[HSE06] PbAg₂SiO₄ (I-4), under 16 GPa: lattice constant a = 5.952 Å, lattice constant c = 5.761 Å, density = 8.380 g/cm³, mean distance to the nearest neighbour = 1.885 Å, shortest distance from Pb to its first shell of neighbours = 2.364 Å, longest distance from Pb to its first shell of neighbours = 2.364 Å
[r2SCAN+D4] CaB₃O₃(OH)₅·4H₂O (P2₁/c): lattice constant a = 8.274 Å, lattice constant b = 11.943 Å, lattice constant c = 10.522 Å, cell angle β = 114.33 degrees
[r2SCAN] Cd₃Hg₂S₄Te (R3m), (10-10) biaxial strain, ε = +2.25%: lattice constant a = 4.207 Å, lattice constant c = 53.52 Å, density = 5.903 g/cm³, mean distance to the nearest neighbour = 2.595 Å, shortest distance from Hg to its first shell of neighbours = 2.560 Å, longest distance from Hg to its first shell of neighbours = 2.867 Å
[HSE06] VY₂O₅ (C2/c), substitutional Cr impurity at the vanadium site (Cr_V), 1 out of 4: lattice constant a = 15.03 Å, lattice constant b = 6.841 Å, lattice constant c = 10.32 Å, mean distance from the doped site to its 4 nearest neighbours = 1.756 Å, change in volume per atom = -0.081 %
[r2SCAN] InLa₅Te₄ (I4/m), substitutional Se impurity at the Te site (SeTe), 1 out of 16: lattice constant a = 10.30 Å, lattice constant c = 6.494 Å, mean distance from the doped site to its 6 nearest neighbours = 3.156 Å, change in volume per atom = -0.848 %
[r2SCAN] ZnAg₂SiS₄ (Pmn2₁): lattice constant a = 7.321 Å, lattice constant b = 7.046 Å, lattice constant c = 6.444 Å
[r2SCAN0] vacancy-ordered double perovskite Cs₂TeBr₆: lattice constant a = 11.034 Å [experiment: a = 10.873 Å (diffraction)]
[r2SCAN] Cd₂Mg₂SeTe₃ (Pmm2), substitutional P impurity at the Te site (PTe) (site 1 of 2), 1 out of 12: lattice constant a = 4.471 Å, lattice constant b = 8.963 Å, lattice constant c = 6.372 Å, mean distance from the doped site to its 4 nearest neighbours = 2.501 Å, change in volume per atom = -2.054 %
[r2SCAN] InS, Ga substituting for In in a sheet, 1 in 18: lattice constant a = 3.872 Å, height between the outermost atoms = 5.167 Å, mean distance from the doped site to its 4 nearest neighbours = 2.425 Å, change in area per atom = -0.837 %
[r2SCAN] Zn₃Ir₂Ti₃ (P-62m): lattice constant a = 6.994 Å, lattice constant c = 2.952 Å
[r2SCAN] Ni₃CoHf₄Ge₄ (I-42m), (001) biaxial strain, ε = -2%: lattice constant a = 5.252 Å, lattice constant c = 12.93 Å, density = 11.54 g/cm³, mean distance to the nearest neighbour = 2.505 Å, shortest distance from Co to its first shell of neighbours = 2.415 Å, longest distance from Co to its first shell of neighbours = 2.825 Å
[r2SCAN] Zn₁₁Ca (I4₁/amd), substitutional Mg impurity at the Zn site (MgZn) (site 1 of 3), 1 out of 22: lattice constant a = 10.57 Å, lattice constant c = 6.758 Å, mean distance from the doped site to its 12 nearest neighbours = 2.854 Å, change in volume per atom = 1.521 %
[r2SCAN] gamma'-MoC: lattice constant a = 3.021 Å, lattice constant c = 10.590 Å [experiment: a = 2.932, c = 10.97 Å (γ', TiAs type, 298 K)]
[optB88-vdW] orthorhombic BaH₂: lattice constant a = 6.760 Å, lattice constant b = 4.120 Å, lattice constant c = 7.840 Å [experiment: a = 6.81, b = 4.168, c = 7.87 Å (powder X-ray diffraction, on the paper's own axes)]
[r2SCANh] ZnEuGeS₄ (Fddd): lattice constant a = 12.181 Å, lattice constant b = 20.591 Å, lattice constant c = 20.642 Å [experiment: a = 12.234, b = 20.398, c = 20.682 Å (296 K, diffraction, on the paper's own axes)]
[r2SCAN] Bi₄O₇ (P-1), (001) biaxial strain, ε = -2%: lattice constant a = 6.632 Å, lattice constant b = 6.870 Å, lattice constant c = 7.896 Å, density = 9.394 g/cm³, mean distance to the nearest neighbour = 2.129 Å, shortest distance from O to its first shell of neighbours = 2.048 Å [experiment: Bi4O7 (P-1): a = 6.725, b = 6.995, c = 7.796 Å (295 K, synchrotron and neutron powder diffraction, on the paper's own axes)]
[HSE06] PtNaCsAs₂ (Cmcm): lattice constant a = 6.935 Å, lattice constant b = 12.71 Å, lattice constant c = 6.336 Å, density = 5.954 g/cm³, mean distance to the nearest neighbour = 2.784 Å, shortest distance between two atoms = 2.411 Å
[PBEsol] GaMn₅ (Cmmm), (001) biaxial strain, ε = +0.5%: lattice constant a = 3.836 Å, lattice constant b = 9.201 Å, lattice constant c = 3.800 Å, density = 8.529 g/cm³, mean distance to the nearest neighbour = 2.381 Å, shortest distance from Ga to its first shell of neighbours = 2.508 Å
[r2SCAN] V3Ni (Pm-3n): lattice constant a = 4.641 Å, density = 7.028 g/cm³, mean distance to the nearest neighbour = 2.389 Å, mean distance from Ni to its 12 nearest neighbours = 2.594 Å [experiment: a = 4.708 Å (A15)]
[r2SCAN+D3(BJ)] C₄H₅N₃S (P-1): lattice constant a = 6.453 Å, lattice constant b = 6.462 Å, density = 1.554 g/cm³, mean distance to the nearest neighbour = 1.176 Å [experiment: a = 6.456, b = 6.558, c = 6.791 Å (single crystal, 113 K, single-crystal X-ray diffraction, on the paper's own axes)]
[r2SCAN] Rh₃S₈ (R-3), substitutional Se impurity at the S site (SeS) (4-fold site), 1 out of 24: lattice constant a = 8.121 Å, lattice constant c = 9.768 Å, mean distance from the doped site to its 4 nearest neighbours = 2.407 Å, change in volume per atom = 1.101 %
[r2SCAN] TaPdF₆, substitutional Cl impurity at the F site (ClF) (site 1 of 2) in a sheet, 1 out of 24: lattice constant a = 5.296 Å, lattice constant b = 5.705 Å, height between the outermost atoms = 3.658 Å, mean distance from the doped site to its nearest neighbour = 2.344 Å, change in area per atom = 3.195 %
[rVV10] ReTa₂S₄Se₂ (P3m1): lattice constant a = 3.379 Å, lattice constant c = 18.89 Å, density = 7.417 g/cm³, mean distance to the nearest neighbour = 2.516 Å
[r2SCAN] Be₄CsAs₃ (P4/mmm): lattice constant a = 3.810 Å, lattice constant c = 10.41 Å, density = 4.325 g/cm³, mean distance to the nearest neighbour = 2.456 Å